DFT results

According to DFT-PBEsol, the Fe-Co-Ni-Pt compound Fe2Co2NiPt3 (Fmmm, orthorhombic) has a magnetic moment of 1.38 μB per atom.

According to r2SCAN+rVV10 with HSE06 band edges, a v_Sc center in ScInS3 (scandium indium sulfide) (Cmc2_1, orthorhombic) (defect formation energy minimized over growth conditions) (remark: further charges may be stable) has a formation energy with Fermi level in mid gap of 1.88 eV.

According to DFT-r2SCAN, the Y-Zn-Ga compound Y2Zn16Ga (R3m, rhombohedral) has a bulk modulus of 95 GPa.

At the HSE06+BSE level, AgSnGaF6 (P3) (-0.75% biaxial strain in the (0001) plane) shows a binding energy of the lowest direct exciton of 2.074 eV, an energy of the lowest bright exciton of 4.502 eV and a refractive index at 589 nm with excitons of 1.916.

According to PET-MAD-S 1.6 (machine-learned potential), Mo12As3P (Fm-3) (remark: without LO-TO splitting) has a highest zone-center phonon of 288 cm⁻¹.

According to DFT-r2SCAN, Hf2ZrNi4Ge4 (Immm) has an electrons per atom (filled shells, Ge 4s) of 1.3, a band centre from the Fermi level (filled shells, Ge 4s) of -9.82 eV, an electrons per atom (filled shells, Ge 4p) of 3.1 and a band centre from the Fermi level (filled shells, Ge 4p) of -3.99 eV.

According to r2SCAN+rVV10, NaLi2PuCl8 (sodium lithium plutonium chloride) (P-1, triclinic) has a formation energy of -1.89 eV per atom.

According to HSE06+D3, C15 ZrV2 (Fd-3m) has a magnetic moment of 0.14 μB per atom.

According to r2SCANh, K2SrTi10O22 (potassium strontium titanium oxide) (Cm, monoclinic) has an electronic permittivity of 4.57, a lowest optical vibration at Γ of 57 cm⁻¹ and a highest vibration at Γ, with the longitudinal shift of 991 cm⁻¹.

According to HSE06 with independent particles, at long wavelengths, BaMnPF (P4/nmm) (wavelength: 248) has a long-wave refractive index by independent particles on HSE06's bands of 2.43 and a long-wave birefringence by independent particles on HSE06's bands of 0.212.

At the r2SCAN shifted to the HSE06 gap level, Na2GaAlS4 (sodium gallium aluminum sulfide) (I-4, tetragonal) shows a refractive index at long wavelengths of 2.04, an electronic permittivity of 4.17, a refractive index at 589 nm of 2.11, a birefringence at long wavelengths of 0.038, a birefringence at 589 nm of 0.037 and a Abbe number of 21.

At the TASK level, NaCu3TiS4 (sodium copper titanium sulfide) (P-43m, cubic) shows a hole mass (harmonic mean over directions) of 0.902 m_e.

According to HSE06+D3, bismuth selenide bromide (P2_1/m, monoclinic) (fixed BiSeCl cell) has a mean distance to the nearest neighbour of 2.873 Å and a mean distance from the Br site to its 3 nearest neighbours of 3.054 Å.

When La2Cu2O5 (Pbam) is measured, a = 5.549, b = 10.477, c = 3.88 Å (diffraction, on the paper's own axes). According to DFT-r2SCAN, La2Cu2O5 (lanthanum copper oxide) (Pbam, orthorhombic) has a lattice constant a of 5.436 Å, a lattice constant b of 10.50 Å and a lattice constant c of 3.897 Å.

At the DFT-r2SCAN level, the iron monosilicide(100) surface (P2_1/c, monoclinic) shows a surface energy of 1.96 J/m².

At the DFT-r2SCAN level, PbAl2SiO6 (C2/c, monoclinic) shows an electrons per atom (filled shells, Pb 6s) of 1.9, a band centre from the valence band top (filled shells, Pb 6s) of -4.99 eV, an electrons per atom (filled shells, Pb 6p) of 0.8, a band centre from the valence band top (filled shells, Pb 6p) of -2.57 eV, an electrons per atom (filled shells, Al 3p) of 0.7 and a band centre from the valence band top (filled shells, Al 3p) of -3.57 eV.

According to r2SCAN+rVV10, against HSE06's band edges, a P_S center in ordered Mg0.75Cd0.25S (Cmmm, orthorhombic) has a peak energy of the acceptor's emission of 1.00 eV and a defect's classical barrier to capture of 0.48 eV.

At the DFT-HSE06 level, a neutral Va_V center (site 1 of 4) in V8GaC4 (vanadium gallium carbide) (P-1, triclinic) (pure-element reservoirs, 26-atom supercell) (remark: doubtful: it includes the strain energy of another functional's geometry) shows a formation energy of 4.04 eV.

According to WC, L12-ordered Au3Cu (+1.2% [110]/[001] shear strain) (remark: doubtful: the k-mesh, or the interpolation on it, may be too coarse) has a density of states within about 0.2 eV of the Fermi level of 0.321 states/eV per atom and a mean Fermi velocity of 8.377 10⁵ m/s.

Measurements on TaC2H6TeCl5 (Cmc21) find a volume of 17.25 Å³/atom (100 K, diffraction). At the r2SCAN+rVV10 level, TaC2H6TeCl5 (Cmc21) shows a volume of 17.3 Å³ per atom.

At the DFT-r2SCAN level, Li6WP4 (lithium tungsten phosphide) (P6_3mc, hexagonal) shows a hole mass (in the ab plane) of 1.6 m_e and a hole mass (along c) of 1.0 m_e.

At the r2SCAN with HSE06 band edges level, an O_i center in Fr3Lu(PO4)2 (P-3m1, trigonal) (defect formation energy minimized over growth conditions) shows a formation energy with Fermi level at valence band top (charge +2) of 1.90 eV, a formation energy with Fermi level at valence band top (charge +1) of 1.51 eV, a formation energy with Fermi level at valence band top (charge 0) of 2.62 eV, a formation energy with Fermi level at valence band top (charge -1) of 6.00 eV and a formation energy with Fermi level at valence band top (charge -2) of 10.51 eV.

At the DFT-r2SCAN level, ZrNb2MnFe4 (R3m) (remark: the magnetic order is undecided) shows a largest atomic moment of 2.74 μB, a magnetisation of 0.96 T, a size of the spin polarisation at Fermi level of 25 % and a lead of parallel spins over the best other order of 1 meV per magnetic atom.

At the DFT-r2SCAN level, the Ba-Ca-Ag compound Ba3Ca2Ag4 (C2/m, monoclinic) shows a mean Bader basin volume (Ba) of 35.6 Å³, a mean Bader basin volume (Ca) of 22.7 Å³ and a mean Bader basin volume (Ag) of 42.0 Å³.